Computed values

formula; symmetry; case; experiment; functional; volume [Å³ per atom]
Sb2(NH3)NHCl12; P1; -; -; r2SCAN+D4; 23
Ca3ZnN4; P4/mmm; -; -; r²SCAN; 15
Ni3CdTlS2; R-3m; -; -; PBEsol; 16
B11 TiAg; P4/nmm; -; TiAg (P4/mmm): volume 17.17 Å³/atom (diffraction); LDA; 16
HfNbC2; P4/nmm; 2 + 2 superlattice; -; PBEsol; 12
C15 LaRh2; Fd-3m; -; volume 18.63 Å³/atom (diffraction); r²SCAN; 19
Ca2CoMnO5; Ima2; -; -; r2SCAN+U; 12
Y2Ru3Si5; Ibam; -; -; r²SCAN; 16
Li2EuN2; P-3m1; -; -; r²SCAN; 12
Sm-type lithium; -; -; volume 21.06 Å³/atom (20 K, diffraction); r²SCAN; 21
KLiTe; P4/nmm; +2% [001] uniaxial strain; unstrained KLiTe (P4/nmm): volume 30.12 Å³/atom (diffraction); LDA; 28
LiIr2O6; R3; -; -; r²SCAN; 10
PdSeS; P3m1; -; -; r2SCAN+rVV10; 19
ScNi2Si; P6_3/mmc; -; -; r²SCAN; 14
MgO; Fm-3m; +1% biaxial strain in the (110) plane; unstrained MgO (Fm-3m): volume 9.34 Å³/atom (diffraction); PET-OMat-S (machine-learned potential); 10
NiFe2TiO6; R3; -; -; r2SCAN+U; 10
AgVCl6; R-3; -; -; r²SCAN; 23
OsAsP; Pmn2_1; -; -; r²SCAN; 16
Zn2Pt3O8; C2/m; -; -; r²SCAN; 12
Na2ZnGaH2; R3m; -; -; r²SCAN; 17
Li2SeO4·H2O; P2_1; -; volume 11.30 Å³/atom (293 K, diffraction); PBE; 12
Al2AsSb; P-4m2; under 3 GPa pressure; -; r²SCAN; 25
AlSb; F-43m; -; volume 28.86 Å³/atom (diffraction); PET-MAD-S 1.6 (machine-learned potential); 30
Cs2TiW3O12; Cm; -; -; HSE06; 15